Crystal, Space group, System, Method, Remark, Result, experiment
amorphous AlMgO (atomic ratio Al:Mg:O = 28.6:14.3:57.1), -, "point defect B_i, averaged over sites", hybrid DFT (HSE06), this method failed its lab check; a learned potential made the glass, triple donor level (+3/+2) above E_v 4.44 eV; triple donor level (+3/+2) below E_c 0.73 eV; double donor level (+2/+1) above E_v 3.34 eV; double donor level (+2/+1) below E_c 1.83 eV; transition level (+3/+1) above E_v 3.89 eV; transition level (+3/+1) below E_c 1.28 eV, -
O2SrV, #166, -, HSEsol, not the ground state, largest local magnetic moment (spin contribution) 2.385 μB, -
Mo2N, Pmmn, "neutral N vacancy, 24-atom cell", DFT (PBEsol), -, average DOS within approximately ±0.4 eV of the Fermi level 0.537 states/eV per atom, -
calcium hexafluoroplatinate(IV), #148, -, DFT (r2SCAN), -, convex hull distance ΔE_hull 0.0 meV/atom; energy of cohesion 4.22 eV/atom; theoretical density 4.95 g/cm³; E_form (SOC) -2.607 eV/atom, "density 4.86 g/cm³ (LiSbF6 type, powder)"
Rb2Tl2Te2S, C2/m, -, r2SCAN+rVV10, -, main component V_zz of the EFG tensor at Rb 4.82 ×10²¹ V/m²; quadrupole asymmetry parameter for rubidium 0.17; Rb quadrupolar coupling constant C_Q (absolute value) 15.6 MHz; highest ν_NQR(Rb) 7.81 MHz; main component V_zz of the EFG tensor at Tl -16.2 ×10²¹ V/m²; quadrupole asymmetry parameter for thallium 0.83, -
Ta2WAl, Fm-3m, -, MS2, -, E_f 0.00 eV/atom, -
AuCa (111), #63, -, r2SCAN+rVV10, -, work function 3.14 eV, -
AsNbO6Sr, #149, -, DFT (r2SCAN), -, cell volume per atom 13.5 Å³/atom, -
K2MgSe4Zn2, #12, -, SevenNet-l3i5 (machine-learned potential), -, E_f -1.03 eV/atom, -
CuO14S2Te2Y2 (010), #2, terminated by O over O and Te, DFT (r2SCAN), -, surface energy per unit area 0.35 J/m^2, -
Sc2RhPt5, Pbam, -, DFT (r2SCAN), -, cell volume per atom 15.6 Å³/atom, -
Fe3MnTa2, #194, -, DFT (PBEsol), -, bulk modulus B 250 GPa, -
Ga8Al, P-1, -, DFT (r2SCAN), -, cell volume per atom 18.1 Å³/atom, -
BRh6Sn4, #194, -, DFT (r2SCAN), -, total magnetic moment per atom 0.00 Bohr magnetons per atom, -
Au4Mg2SnY, #166, -, DFT (r2SCAN), -, lightness (L*) 84; a* value 0.00; yellowness (b*) -2; chroma C* 2, -
Pd2PtSc4, #166, -, DFT (r2SCAN), -, wavelength of the dip in R(λ) 440 nm; reflectance R(λ_dip) 28 %, -
CaPY2, #166, -, DFT (r2SCAN), -, "bulk resistivity × MFP, basal plane 20.60 10⁻¹⁶ Ω m²; ρ_0 × λ (∥ c) 55.03 10⁻¹⁶ Ω m²", -
NbNiSeTe, #53, -, r2SCAN+rVV10, -, real dielectric function ε_1(633 nm) 9.2; imaginary part of the dielectric function at 633 nm 15, -
F6Hg4O, #186, -, DFT (r2SCAN), -, cell volume per atom 14.3 Å³/atom, volume 14.19 Å³/atom (diffraction)
AlSc2Si2, #71, -, DFT (r2SCAN), -, stiffness coefficient c44 72.1 GPa; stiffness coefficient c55 93.7 GPa; stiffness coefficient c66 70.6 GPa, -
BiAlS3, Ama2, -, r2SCAN+rVV10 shifted to the HSE06 gap, -, refractive index n_a at 589 nm 2.88; refractive index n along [010] at λ = 589 nm 2.81; refractive index along the c axis at 589 nm 2.86, -
MnFeGa2, P4/mmm, -, DFT (r2SCAN), -, bulk modulus B 122 GPa, -
TiAl contact on ZnSe (001), -, -, r2SCAN with HSE06 band edges, this method failed a lab check: a barrier's change between two contacts on one III–V crystal; this method failed a lab check: a barrier's change between two nitrides or other such compounds on Si or Ge, n-type Schottky barrier 1.09 eV; p-type Schottky barrier 1.20 eV, -
magnesium orthogermanate, #74, uniaxial strain ∥ [001]: +2%, HISS, -, lowest zone-centre optic mode frequency (negative when imaginary) 163.7 cm⁻¹, -